DFT results

Crystal; Space group; Case; Functional; Remark; Result; lab value
Pt2Fe; I4/mmm; -; DFT (r2SCAN); -; formation energy E_f of the most favorable swap defect between two different elements 0.48 eV; -
trirutile VTa2O6; -; -; r2SCAN+U; -; "vibrational free energy at 50 K 68 meV/atom; vibrational free energy at 100 K 67 meV/atom; vibrational free energy at 200 K 58 meV/atom; vibrational free energy at 298 K 42 meV/atom; vibrational free energy at 600 K -42 meV/atom; vibrational free energy at 1000 K -209 meV/atom"; -
Al2Pt3Y; P63/mmc; -; DFT (r2SCAN); -; "C11 274 GPa; C12 129 GPa; C13 98.8 GPa; C33 201 GPa; C44 73.4 GPa"; -
VCs2TeSe2; C2/m; -; r2SCAN+rVV10 shifted to the HSE06 gap; -; "refractive index along the b axis at 589 nm 2.12; refractive index at 589 nm in a direction 9° from the a axis 2.45; index of refraction at 589 nm almost perpendicular to the ab-plane 2.76"; -
amorphous Si0.63B0.37Ox; -; -; r2SCAN+rVV10; a learned potential made the glass; "speed of sound (longitudinal) 4.98 km s⁻¹; shear wave speed 2.85 km s⁻¹"; -
InAlSb2; R3m; electrons; HSE06+SOC; -; "600 K Seebeck coefficient when doped to 1e+18 carriers per cubic centimeter -470 uV/K; 600 K Seebeck coefficient when doped to 1e+19 carriers per cubic centimeter -294 uV/K; 600 K Seebeck coefficient when doped to 1e+20 carriers per cubic centimeter -151 uV/K; 600 K Seebeck coefficient when doped to 1e+21 carriers per cubic centimeter -65 uV/K"; -
chalcopyrite copper indium telluride; -; -; optB88-vdW; doubtful: it includes the strain energy of another functional's geometry; ΔEf -0.2 eV atom⁻¹; formation enthalpy = -107.1 kJ/mol, or -0.2775 eV/atom
SrCO3 (strontium carbonate); R3m; under uniaxial strain of -1.5% in the [0001] direction; DFT (LDA); -; cell volume per atom 12 Å^3/atom; unstrained SrCO3 (Pnma): volume = 12.95 Å³/atom (diffraction)
Ga3PTe3; Cm; electron carriers; r2SCAN+SOC; The undoped crystal's own electrons and holes change the coefficient by 10 μV/K or more up to 10¹⁸ per cm³ at 300 K, up to 10¹⁹ at 600 K and up to 10²⁰ at 900 K, and the second set's often at heavier doping and lower temperature too. Those values hang on the gap, and on giving electrons and holes the same relaxation time. r2SCAN usually makes a gap too narrow. HSE06 gives these bands a gap of 0.38 eV; "600 K Seebeck coefficient when doped to 1e+18 carriers per cubic centimeter -89 uV/K; 600 K Seebeck coefficient when doped to 1e+19 carriers per cubic centimeter -135 uV/K; 600 K Seebeck coefficient when doped to 1e+20 carriers per cubic centimeter -144 uV/K; 600 K Seebeck coefficient when doped to 1e+21 carriers per cubic centimeter -52 uV/K"; -
MgZr3N; Pm-3m; -; DFT (r2SCAN); -; compression modulus 133 GPa; -
Cd2Si2AsP3; C2; point defect Va_{As}; DD-RSH-CAM; -; "charge-state transition level (0/−1) referenced to the VBM 0.76 eV; charge-state transition level (0/−1) under the CBM 1.17 eV"; -
Ti2Y2KO5S2; P4/mmm; -; hybrid DFT (HSE06); -; theoretical bandgap 0.4 eV; -
amorphous silicon-carbon-nitrogen (61 at.% Si, 14 at.% C and 25 at.% N, 2.700 g/cm3); -; -; r2SCAN+rVV10; a learned potential made the glass; "Young's modulus E 199 GPa; mean bond distance 1.988 angstrom; ΔE_form -0.288 eV atom⁻¹; pressure (−Tr(σ)/3) -3.0 GPa"; -
ZnMgBiO4; Imma; -; r2SCAN shifted to the HSE06 gap; -; "theoretical energy difference ΔE (absorption onset minus band gap) 0.33 eV; direct optical absorption onset E_onset at 10 μm⁻¹ 1.20 eV; α at 589 nm (direct transitions only) 1.7 per μm; photovoltaic efficiency limit of a 0.5 μm film from direct optical transitions 17.2 %"; -
MgAgPO4; I-4; -; DFT (r2SCAN); -; me* 0.52 m₀; -
Hf3Se; Cmcm; (110) slab, thickness t = 10.1 Å; AM05; -; theoretical bandgap 0.0 eV; -
Pd4Ag3Te; I4/mmm; -; DFT (r2SCAN); -; theoretical bandgap 0.0 eV; -
Cu2InS3; Fdd2; -; r2SCAN+rVV10; -; ΔEf -0.5 eV atom⁻¹; -
V2AgO6; C2/c; -; DFT (r2SCAN); -; "effective mass of holes at an angle of 20° to [101] 2.0 m₀; m*h,b 5.4 m₀; effective mass of holes at an angle of 17° to [10−1] 8.2 m₀"; -
Re2Y2CSi2; C2/m; at p = 12 GPa; DFT (LDA); -; density of electronic states g(E) within roughly 0.2 eV on either side of the Fermi level 0.519 states/eV per atom; -
Bi2(SeO3)3 (bismuth selenite); P21/c; -; hybrid DFT (HSE06); -; magnetic moment 0.0 Bohr magnetons per atom; -
P-6m2 LiPd(10-10) on P4/mmm TiAlN2(001) [rock salt (100)]; -; -; r2SCAN+rVV10; -; shortest distance across the interface 2.25 angstrom; -
IrNiFe6; P4/mmm; -; r2SCAN+SOC; -; "orbital moment μL of Ni for spins parallel to the c axis 0.069 μB; Ni orbital magnetic moment (spin quantization axis along a) 0.068 μB"; -
Al4NP2As; P3m1; -; GFN1-xTB (tight binding); without LO-TO splitting; highest Γ-point phonon frequency 530 cm-1; -
Ba2Nb2O7; Cmc21; O vacancy, site 4a at 0 0.3 0.21; r2SCAN with HSE06 band edges; further charges may be stable; luminescence band width at 300 K for capture of a hole by the defect with charge +1 0.61 eV; -
TaSe2 (tantalum diselenide); P-6m2; nanosheet, 1 monolayer; rVV10; -; cleavage energy Ecl 0.5 J/m^2; -
LaPtAl; C2/m; -; hybrid DFT (HSE06); -; theoretical bandgap 0.0 eV; -
Nb2Sn; Cmmm; on the lattice of Hf2Sn; DFT (r2SCAN); -; "mean NN distance 2.998 angstrom; average nearest-neighbor distance at the 12-coordinate Nb site 3.137 angstrom"; -
La2HfO5; C2/c; -; GW (G0W0 from r2SCAN); -; "Z factor at the valence band edge 0.77; quasiparticle weight at the conduction band minimum 0.82"; -
Al2BaGeSi; P3m1; -; DFT (r2SCAN); -; "ħω_p 1.15 eV; rms Fermi velocity ⟨v_F²⟩^(1/2) 3.66 ×10⁵ m/s; ρλ 144 ×10⁻¹⁶ Ω m²; minimum plasma energy ħω_p 0.72 eV; plasma frequency along the direction where it is highest 1.32 eV; ρ0λ along the best axis 114 ×10⁻¹⁶ Ω m²"; -
4M-yttrium fluoroselenide; -; point defect Va_{F}, 2e (0.91, 0.25, 0.69); DD-RSH-CAM; -; "charge-state transition level (+1/0) referenced to the VBM 3.64 eV; charge-state transition level (+1/0) under the CBM 0.07 eV"; -
Pt2DySi2; P4/nmm; -; DFT (r2SCAN); -; "5d-projected electron count per Dy site in the occupied bands 2.2; Dy 5d-band center vs. EF (occupied states) -3.02 eV; 5d-projected electron count per Pt site in the occupied bands 8.9; Pt 5d-band center vs. EF (occupied states) -4.65 eV; 3p-projected electron count per Si site in the occupied bands 2.9; Si 3p-band center vs. EF (occupied states) -4.42 eV"; -